DFT results

formula  space group  case  expt.  theory  result
Ga2Br3I3  P-6  at 3 GPa  -  r²SCAN+D3(BJ)  cell volume per atom 31.5 Å^3/atom
TaNbCrRu intermetallic  No. 216  -  -  DFT-r2SCAN  Ta 5d PDOS at E$_{F}$ (states/eV/Ta atom) 0.17; Nb 4d PDOS at E$_{F}$ (states/eV/Nb atom) 0.22; Cr 3d PDOS at E$_{F}$ (states/eV/Cr atom) 0.46; Ru 4d PDOS at E$_{F}$ (states/eV/Ru atom) 0.14
lithium barium lead oxide Li$_{2}$BaPbO$_{4}$  No. 121  -  -  DFT-r2SCAN  ΔH$_{f}$ -1.90 eV per atom
CH4N2S  P21/c  at 8 GPa  CH4N2S (P21/c) at ambient pressure: volume = 11.88 Å³/atom (diffraction)  r²SCAN+D3(BJ)  cell volume per atom 8.8 Å^3/atom